| Compound | Symmetry | Case | expt. | Functional | Calculated bandgap [eV] |
|---|---|---|---|---|---|
| rhombohedral AgBiP2Se6 | No. 148 | geometry from r2SCAN plus rVV10 nonlocal correlation | band gap = 1.44 eV (single crystal, optical transmission) | HLE17 | 1.7 |
| PbZrF6 | Fm-3m | - | - | evGW0@r2SCAN | 9.6 |
| Cu6TaNbTe8 | P-4m2 | - | - | hybrid DFT (HSE06) | 1.6 |
| Sn4Te5Se3 | P3m1 | - | - | rVV10 | 0.0 |
| orthorhombic La3NS3 | No. 62 | - | - | G0W0 with spin-orbit coupling | 2.3 |
| hexagonal indium aluminum antimonide InAl6Sb7 | No. 173 | - | - | r2SCAN+rVV10 | 1.3 |
| RuAs | Pnma | - | - | hybrid DFT (HSE06) | 0.0 |
| rhombohedral cesium sodium cerium iodide CsNa2CeI6 | No. 146 | - | - | hybrid DFT (HSE06) | 4.2 |
| tetragonal cesium indium chloride CsInCl3 | No. 87 | - | optical gap = 2.9 eV (charge-ordered distorted double perovskite, 300 K, optical absorbance in diamond anvil cell) | rVV10 | 1.6 |
| monoclinic intermetallic V6RuRh5 | No. 10 | - | - | DFT (r2SCAN) | 0.0 |
| orthorhombic Zn3GaSbTe3 | No. 25 | - | - | hybrid DFT (HSE06) | 1.6 |
| monoclinic magnesium molybdenum selenide MgMoSe4 | No. 15 | +3% biaxial strain parallel to (010) | - | DFT (LDA) | 0.0 |
| orthorhombic FeI3Br4 | No. 44 | - | - | hybrid DFT (HSE06) | 1.8 |
| orthorhombic iridium sulfide IrS2 | No. 62 | - | optical gap = 0.9 eV (300 K, direct) | hybrid DFT (HSE06) | 1.1 |
| rhombohedral chromium bismuth selenide CrBiSe2 | No. 166 | in the CrBiS2 lattice | - | HISS | 0.0 |
| YBCO-247 (Ba4Y2Cu7O15) | - | - | - | hybrid DFT (HSE06) | 0.0 |